Calculated properties

LaMg4 (space group Immm) / DFT-r2SCAN / interstitial electron count per f.u. 0.27
lanthanum lutetium oxide (100)/aluminum(110) / r2SCAN+rVV10 (remark: this method missed its lab check) / film ε∞,zz (z along the surface normal) 4.44
Co5Fe (space group P4/mmm) / DFT-r2SCAN / μ_0M_s 2.10 T / spin polarization at EF -59 %
FeRuSiTi (space group F-43m) / DFT-r2SCAN / average QTAIM atomic volume of Ti 8.4 Å^3 / average QTAIM atomic volume of Fe 12.0 Å^3 / average QTAIM atomic volume of Ru 16.8 Å^3 / average QTAIM atomic volume of Si 12.1 Å^3
C10H8BCl2N2 (space group P-1) / HSE06+D3 / V/N 11.2 Å³/atom; vs experimental value: volume 11.18 Å³/atom (100 K, diffraction)
BiKO8S2 (space group R32) / DFT-r2SCAN / ΔE(VB1–VB2) 0.00 eV
hexagonal yttrium disilicide / DFT (LDA) / DOS within ~0.4 eV of EF 0.539 states/eV per atom
F5SrYb (space group C2/c) / DFT-r2SCAN / Vzz(Sr) 3.98 ×10²¹ V/m² / asymmetry parameter η of the Sr EFG tensor 0.35 / Sr quadrupolar coupling constant CQ (absolute value) 29.4 MHz / highest nuclear quadrupole resonance frequency of strontium 4.85 MHz